DFT results

* Cd5S3Se2TeZn (Cm, #8): HSE volume 27.1 Å^3/atom
* AlBe2CuO4 (P-3m1, #164): r²SCAN volume 8.3 Å^3/atom
* tetragonal CuAlSe2(101) grown on tetragonal AgAlS2(101): HSE (remark: not checked against measurements) valence band offset (CuAlSe2 relative to AgAlS2) 1.08 eV, conduction band offset (CuAlSe2 relative to AgAlS2) 0.20 eV
* AgSbSe3Sr (P21/m, #11): r2SCAN+rVV10 EFG Vzz (Sb) -6.80 ×10²¹ V/m², EFG asymmetry (Sb) 0.04, absolute value of the nuclear quadrupole coupling constant of antimony 89.3 MHz, position of the highest-frequency peak in the antimony NQR spectrum 26.8 MHz
* Si2Ta2Y (I4/mmm, #139): r²SCAN real relative permittivity (n² − k²) at 633 nm 4.9, optical dielectric constant (imaginary part, 633 nm) 24
* alpha-C2SiTi3: r²SCAN E_f -0.97 eV/atom
* Ti4Ni2Ga5 (P2/m): r²SCAN EFG Vzz (Ni) 3.52 ×10²¹ V/m², EFG asymmetry (Ni) 0.44, absolute value of the nuclear quadrupole coupling constant of nickel 13.8 MHz, position of the highest-frequency peak in the nickel NQR spectrum 7.12 MHz
* MnO24P6Sb2V3 (P1, #1): r2SCAN+U slope of ln(magnetic moment) vs. ln(volume) 0.00, K 55.7 GPa
* K2Li2O4Pt (C2/m, #12), [001] axis strained uniaxially by +0.5%: GGA-PBEsol (remark: without LO-TO splitting) highest-frequency Γ mode without LO–TO splitting 701 1/cm
* Cd4Li8PbSn3Te16 (Pm, #6): r2SCAN+rVV10 magnetic moment 0.00 μB/atom
* Ir4NiSi2 (R-3m), +3% biaxial strain in the (0001) plane: PET-OMAD-S (machine-learned potential) lowest Γ-point phonon frequency excluding acoustic modes (imaginary reported as negative) 89.77 1/cm
* Mo3Ta2(110) (P4/mmm, #123), 6.7 Å thick film: GGA-PBEsol calculated band gap Eg 0.00 eV
* Heusler AlCu2Ti, +3% [110] uniaxial strain, lateral dimensions fixed: r²SCAN lowest Γ-point phonon frequency excluding acoustic modes (imaginary reported as negative) 123.7 1/cm
* Fe2In (P-3m1, #164), lattice parameters set to Fe2Al values: PET-OMat-S (machine-learned potential) Voigt–Reuss–Hill shear modulus 78.39 GPa, Young's modulus (Voigt–Reuss–Hill average) 216.8 GPa, stiffness matrix element C11 476.9 GPa, stiffness matrix element C12 244.0 GPa, stiffness matrix element C13 203.6 GPa, stiffness matrix element C33 524.4 GPa
* O14Sr5V3(0001) (P63/m, #176), half a layer of Sr termination above 3 O and Sr3V3O6 and, on the other side, O termination above half a layer of Sr and 3 O: r²SCAN mean surface energy γ 0.70 J/m², tensile surface stress averaged over both faces and all in-plane directions 0.5 N/m
* titanium(IV) oxide (Pna21, #33): GGA-PBEsol volume 24.1 Å^3/atom [experimental value: TiO2 (P42/mnm): volume = 10.39 Å³/atom (300 K, diffraction)]
* Al2CuY6 (P42/mnm, #136): r²SCAN interband contribution to ε2 at 0.5 eV 77, interband contribution to ε2 at 0.75 eV 50, interband contribution to ε2 at 1 eV 37, interband contribution to ε2 at 1.25 eV 26, interband contribution to ε2 at 1.5 eV 20, interband contribution to ε2 at 2 eV 17
* wolframite-type nickel(II) molybdate (P2/c, #13), inner-shell 3d5/2 electrons of Mo atoms: r2SCAN+U VBM-referenced binding energy (BE) 230.61 eV
* N4Ti3V (Pm-3m, #221), neutral Ti vacancy, at the Ti-rich extreme: r²SCAN formation energy before relaxation 4.46 eV, Δμ_tot 0.0 Bohr magnetons
* hexagonal AlN(10-10)/cubic Ag2O(100) interface: r2SCAN+rVV10 shortest interatomic distance across the interface 1.80 Å, interface dipole 1.07 eV
* In4Se3 (Pnnm), temperature: 600, bands: hse06, carriers: electrons, doping: 19: r2SCAN's bands fitted to HSE06's (with spin-orbit coupling) HSE06 band gap of the underlying bands, including spin–orbit coupling 0.59 eV
* Ga2In5Sr (Immm, #71): r²SCAN average Bader volume of Sr 22.1 Å3, average Bader volume of In 27.7 Å3, average Bader volume of Ga 24.3 Å3
* CaIr2O6 (Pnma, #62): r²SCAN average Bader volume of Ca 11.1 Å3, average Bader volume of Ir 11.5 Å3, average Bader volume of O 11.8 Å3
* Ag4Mg2Sr3 (C2/m, #12): r²SCAN (remark: metallic, and in good metals electrons carry most of the heat) B/G ratio 2.45, longitudinal wave velocity 3.36 km/s, transverse speed of sound 1.72 km/s, average speed of sound 1.93 km/s, θD 190 K, κph,min 0.41 W/mK
* Ba4FeO12Re2 (C2/m, #12): r2SCAN+U me* 2.20 m_0
* NaSbS2 (C2/m): r²SCAN closest Sb–S contact distance 2.42 Å, closest Na–S contact distance 2.81 Å
* orthorhombic ZrGe2(010)/B2 HoMg(100) interface: r2SCAN+rVV10 work per unit area to separate the interface into two free surfaces 3.68 J/m², shortest interatomic distance across the interface 2.95 Å, contact potential 2.26 eV
* Ca2ScGaS5 (Cmc21): r²SCAN mean polar LO phonon energy 37 meV
* Ir2SrZn5 (Immm, #71): r²SCAN EFG Vzz (Sr) 8.34 ×10²¹ V/m², EFG asymmetry (Sr) 0.10, absolute value of the nuclear quadrupole coupling constant of strontium 61.5 MHz, position of the highest-frequency peak in the strontium NQR spectrum 10.2 MHz
* Mn2Bi3 (R-3c): r2SCAN+SOC spin magnetization 0.61 T
* cesium hexafluororhenate(IV) (Fm-3m, #225): r²SCAN calculated band gap Eg 2.67 eV
* FeTa2O6 (P42/mnm): r2SCAN+U rms atomic displacement of iron per Cartesian direction at 0 K 0.042 Å, rms atomic displacement of tantalum per Cartesian direction at 0 K 0.029 Å, rms atomic displacement of oxygen per Cartesian direction at 0 K 0.054 Å